Ca2PtCu2 (Immm) | DFT (r2SCAN) | K0 71 GPa
Ba5(BO3)3F (Pnma) | vdW-DF2 | calculated VBM–CBM gap 3.68 eV; vs lab value: optical gap 5.3 eV (orthorhombic, Sr5(BO3)3F type, single crystal, 300 K, optical absorption)
SbSe2 (C2/m) | r2SCAN+rVV10 | mean Bader basin volume V_Bader of Sb 24.1 Å3 | mean Bader basin volume V_Bader of Se 30.5 Å3
K3YBi2Te6 (C2/m) | r2SCAN+rVV10 | energy above the hull (EAH) 3 meV per atom | cohesive energy 3.31 eV per atom | mass per unit volume 5.35 g/cc | energy of formation including the spin-orbit interaction -0.991 eV per atom
Rb2Ca2Si3O9 (Pc) | r2SCAN+U, scaled to measurement | r²SCAN+U emission energy Eem of Mn²⁺ 1.99 eV
C8H7BrO3 (C2/c) | r2SCAN with spin–orbit coupling | energy separation of the spin-split valence bands 0.00 meV | linear spin-splitting coefficient for holes 0.00 eV Å | spin splitting of the conduction band 0.00 meV | CB spin-splitting coefficient α 0.00 eV Å
La2Pt2SbP (P3m1) | DFT (r2SCAN) | imaginary part of the interband dielectric function at 0.5 eV 26 | imaginary part of the interband dielectric function at 0.75 eV 14 | imaginary part of the interband dielectric function at 1 eV 15 | imaginary part of the interband dielectric function at 1.25 eV 21 | imaginary part of the interband dielectric function at 1.5 eV 19 | imaginary part of the interband dielectric function at 2 eV 13
C6H6CdN4O4 (P-1) | r2SCAN and r2SCAN+rVV10 | electronic dielectric constant 2.96 | refractive index n 1.72 | optical anisotropy Δn 0.345 | below-gap reflectance 0.070 | electronic contribution to the polarizability 20.8 Å³ per formula unit | maximum polar-mode LO frequency ωLO 3675 cm^-1